Simulation summary

At the PET-MAD-S 1.6 (machine-learned potential) level, Li4PbSb2 [No. 166] shows a volume of 22.4 Å³/atom.
At the GGA-PBEsol level, ordered Hf0.5Zr0.5Ni2Si2 [No. 65] shows a volume of 13.3 Å³/atom.
At the PET-OMAD-S (machine-learned potential) level, B2 PdCu [Pm-3m] (-0.5% biaxial strain in the (111) plane) shows a volume of 12.9 Å³/atom. As measured, unstrained PdCu (Pm-3m) has a volume of 13.34 Å³/atom (diffraction).
According to r²SCAN, CoNi2Pd6 [No. 69] has a volume of 13.7 Å³/atom.
At the PET-OMat-S (machine-learned potential) level, Mn2Au4Cu3 [No. 12] shows a volume of 15.2 Å³/atom.
At the r2SCAN+rVV10 level, PtOCl3 [No. 13] shows a volume of 23.6 Å³/atom.
At the r²SCAN level, ordered Sn0.2Si0.8C [No. 160] shows a volume of 11.4 Å³/atom.
At the r²SCAN level, Nb4Mn3Ge [No. 229] (ISPIN = 1) shows a volume of 14.8 Å³/atom.
According to r²SCAN, RbErBeF6 [No. 11] has a volume of 13.4 Å³/atom.
According to r²SCAN, Zr5Au3 [No. 123] has a volume of 20.8 Å³/atom.
According to r²SCAN, ordered Si2.5Ge1.5C [No. 8] (P = 12 GPa) has a volume of 15.1 Å³/atom.
According to PBEsol+U, SrSnF6 [No. 166] has a volume of 13.8 Å³/atom.